tetragonal La2 Mo1 O6 in No. 121 by SCAN → computed least direct gap 4.08 eV, computed band gap with spin-orbit coupling 3.98 eV; vs expt.: band gap 3.65 eV (powder, absorption edge from reflection spectrum)